r2SCAN meta-GGA predicts that calcium lanthanum iron carbide (Ca3LaFe4C4) (I4mm, no. 107) (-1.5% biaxial strain in the (100) plane) has a density of states within about 0.4 eV of the Fermi level of 0.735 states/eV per atom, an energy relative to the unstrained cell of 4.435 meV/atom and a mean in-plane stress, positive in tension of -2.857 GPa.
HSE06 + spin-orbit coupling gives negative charge carriers (e⁻) in Zn4O3S (I-42m, no. 121) a Seebeck coefficient at 300 K (doping 1e+18 per cm³) of -301 μV/K, a Seebeck coefficient at 300 K (doping 1e+19 per cm³) of -126 μV/K and a Seebeck coefficient at 300 K (doping 1e+20 per cm³) of -34 μV/K.
HSE06 + spin-orbit coupling predicts that an AlGaSb (Al content 12.5%)/In0.75Al0.25As0.9375Sb0.0625 heterostructure (substrate: GaSb(110)) has an electron barrier from the first layer into the second of -0.782 eV, a hole barrier from the first layer into the second of 0.574 eV, a computed first layer's gap of 0.714 eV and a computed second layer's gap of 0.506 eV.
r2SCAN meta-GGA predicts that holmium gold oxide (Ho3AuO6) (P-1, no. 2) has a volume of 13.3 Å³/atom.
HSE06 hybrid DFT predicts that NaLi5Cl3Br3 (P1, no. 1) has a highest zone-centre vibration of the computed cell of 361.1 cm⁻¹ and an energy of mixing from Li2ClBr and Na2ClBr in the P-4m2 structure of 5.324 meV/atom.
r2SCAN+rVV10 predicts that Rb2NiS2 (Immm) has a field gradient Vzz (Rb) of 6.34 ×10²¹ V/m², a field gradient's asymmetry (Rb) of 0.39, a quadrupole coupling size (Rb) of 20.5 MHz, a highest NQR line (Rb) of 10.5 MHz, a field gradient Vzz (Ni) of -13.3 ×10²¹ V/m² and a field gradient's asymmetry (Ni) of 0.01.
r2SCAN meta-GGA gives calcium palladium antimonide (Ca5Pd2Sb) (I4/mcm, no. 140) a states at the Fermi level of 0.46 per eV per atom.
r2SCAN+U gives Bi2MoSbO8 (Cmmm, no. 65) a mean spins with what they induce (Mo) of 1 μB.
r2SCAN meta-GGA predicts that rubidium chromium fluoride (Rb2CrF6) (I4/mmm, no. 139) (remark: the magnetic order is undecided) has a largest atomic moment of 1.60 μB, a magnetisation of 0.15 T and a lead of parallel spins over the best other order of 0.0 meV per magnetic atom.
r2SCAN meta-GGA gives terbium iridium boride (TbIr3B2) (P6/mmm, no. 191) a mean Bader charge (Tb) of 1.71 e, a mean Bader charge (Ir) of -0.60 e and a mean Bader charge (B) of 0.04 e.
r2SCAN+rVV10 predicts that a (001)-oriented surface of nickel platinum tantalum telluride (NiPtTaTe2) (Pnma, no. 62) (no spin) has a surface energy of 0.21 J/m2.
r2SCAN meta-GGA predicts that the (110) surface of Ca5As4P4 (C2/m) (ending in half a plane of Ca over As) has an outer atoms move out from slab middle (Ca) of -0.32 Å.
PET-MAD-S 1.6 (machine-learned potential) gives strontium silver arsenide (Sr2AgAs) (Fm-3m, no. 225) a volume of 28.2 Å³/atom.
GGA-PBEsol gives the Ag-Cu compound Ag2Cu3 (R-3m, no. 166) (on the lattice of Rh2Cu3) an elastic constant C33 of 348.4 GPa, an elastic constant C44 of 52.56 GPa, a Poisson's ratio (Hill average) of 0.376, a longitudinal speed of sound in a polycrystal of 5.357 km/s, a transverse speed of sound in a polycrystal of 2.385 km/s and an elastic Debye temperature of 346.1 K.
r2SCAN meta-GGA predicts that the Hf-Au-Ga compound HfAuGa (F-43m, no. 216) (at 600 K) has a frequency below which heat is carried in 100 nm grains (50%) of 64 cm-1 and a frequency below which heat is carried in 100 nm grains (90%) of 136 cm-1.
r2SCAN meta-GGA gives lithium titanium oxide (Li8TiO6) (P6_3cm, no. 185) a field gradient Vzz (Ti) of 3.33 ×10²¹ V/m², a field gradient's asymmetry (Ti) of 0.00, a quadrupole coupling size (Ti) of 19.9 MHz and a highest NQR line (Ti) of 4.26 MHz.
OFR2 predicts that the Pt-Ga-Sn compound Pt6GaSn (Fm-3m, no. 225) has a density of states within about 0.2 eV of the Fermi level of 0.499 states/eV per atom.
r2SCAN meta-GGA predicts that Sc2(TeO3)3 (P6_3/m, no. 176) (at 600 K) has a frequency below which heat is carried (50%) of 31 cm-1 and a frequency below which heat is carried (90%) of 153 cm-1.
r2SCAN meta-GGA predicts that LiCu2AsS4 (I-42m, no. 121) (at 300 K) has a frequency below which heat is carried in 100 nm grains (50%) of 50 cm-1 and a frequency below which heat is carried in 100 nm grains (90%) of 91 cm-1.
GGA-PBEsol predicts that magnesium hafnium titanium oxide (MgHfTiO5) (Cmc2_1, no. 36) (+0.8% biaxial strain in the (001) plane) has a hole mass (harmonic mean over directions) of 1.026 m_e, an energy relative to the unstrained cell of 1.552 meV/atom and a mean in-plane stress, positive in tension of 2.812 GPa.
r2SCAN meta-GGA predicts that the Sr-Pt-In compound SrPtIn (Pnma, no. 62) has a volume of 24.5 Å³/atom.
MACE-MPA-0 (machine-learned potential) predicts that the Pt-Rh-Al compound PtRh3Al4 (Im-3m, no. 229) has a lowest optical phonon at the zone centre (negative if imaginary) of 90.77 cm⁻¹.
HSE06 hybrid DFT predicts that barium nickel chloride (BaNiCl5) (Immm, no. 71) has a computed band gap of 1.50 eV.
r2SCAN meta-GGA predicts that La2Ni4Ge3Si (P-4m2) has a bulk modulus of 123 GPa.
r2SCAN+rVV10 gives CdInSbSe (R3m, no. 160) (remark: may be too low, without LO-TO splitting) a highest phonon frequency of 207 cm-1.
HSE06 hybrid DFT gives potassium copper thorium sulfide (K3Cu3Th2S7) (Cmcm, no. 63) (on the r2SCAN structure) a computed band gap of 2.32 eV. Experimentally, it has an optical gap of 2.49 eV (at an unstated temperature, by optical spectroscopy).
r2SCAN meta-GGA gives indium fluoride (In2F3) (C2/m, no. 12) a computed band gap of 1.28 eV.
HSE06 hybrid DFT predicts that rubidium actinium bismuth sulfide (Rb3Ac2BiS6) (C2/m, no. 12) has a computed least direct gap of 3.92 eV, a computed band gap with spin-orbit coupling of 3.13 eV and a computed least direct gap with spin-orbit coupling of 3.15 eV.
r2SCAN meta-GGA gives La2Pd2SiAs (P-6m2) an absorption of a small sphere in water (400 to 700 nm) of 18 μm²/μm³ and an absorption of a small sphere in water (700 to 1350 nm) of 7.0 μm²/μm³.
r2SCAN meta-GGA gives Sr2RuN2 (C2/m) a formation energy of -0.59 eV/atom.
r2SCAN meta-GGA predicts that manganese vanadium oxide (MnV2O5) (Cmcm, no. 63) has a volume of 11.2 Å³/atom.
r2SCAN meta-GGA gives francium americium oxide (Fr2Am3O6) (C2/m, no. 12) a sizes of spin moments (with spin-orbit coupling, Am) of 5.00 μB and a net spin moment (with spin-orbit coupling) of 16.49 μB per formula unit.